Simulation summary

According to r2SCAN, LiMgInF6 (space group P42nm) has an ab-plane hole mass of 3.8 mₑ and a hole mass parallel to the c-axis of 4.6 mₑ.
According to r2SCAN+rVV10, Rb3LaNp2Te6 (space group C2/m) has a hole effective mass at 8° from the a axis of 0.59 mₑ, a hole effective mass along b of 0.88 mₑ and a mh* (8° from c*) of 2.4 mₑ.
According to r2SCAN+U, Co3Pa(BO3)4 (space group C2) has a hole effective mass along b of 4.0 mₑ and an effective mass of holes in the a direction of 6.6 mₑ.
At the r2SCAN level, BeCdGe2As4 (space group I-4) shows an ab-plane hole mass of 0.31 mₑ and a hole mass parallel to the c-axis of 0.37 mₑ.
At the r2SCAN+rVV10 level, KTlBeBr4 (space group P21/m) shows a mh* (14° from c*) of 1.2 mₑ, a hole effective mass along b of 2.0 mₑ and a hole effective mass at 14° from the a axis of 2.6 mₑ.
At the r2SCAN+rVV10 level, Cs2RbScBr6 (space group Pmmn) shows an effective mass of holes in the a direction of 1.3 mₑ, a hole mass parallel to the c-axis of 6.3 mₑ and a hole effective mass along b of 6.9 mₑ.
At the r2SCAN+rVV10 level, Rb6Ta4S25 (space group C2/c) shows a mh* (25° from c*) of 42 mₑ.
According to r2SCAN+rVV10, CsTl2AsCl6 (space group R-3) has an ab-plane hole mass of 3.3 mₑ and a hole mass parallel to the c-axis of 3.8 mₑ.
According to r2SCAN, Na(O2)2 (space group P4/mbm) has an ab-plane hole mass of 6.4 mₑ and a hole mass parallel to the c-axis of 29 mₑ.
At the r2SCAN+rVV10 level, Rb2Tm2PuS6 (space group C2/m) shows a hole effective mass along b of 1.3 mₑ and an effective mass of holes in the a direction of 1.5 mₑ.
According to r2SCAN, bismuth copper selenium oxide (BiCuOSe) (space group P4/nmm) has an ab-plane hole mass of 0.74 mₑ and a hole mass parallel to the c-axis of 1.9 mₑ. When it is measured, the hole mass is 0.6 m_e (powder).
According to r2SCAN, lithium zinc thiophosphate (LiZnPS4) (space group I-4) has an ab-plane hole mass of 1.1 mₑ and a hole mass parallel to the c-axis of 1.4 mₑ.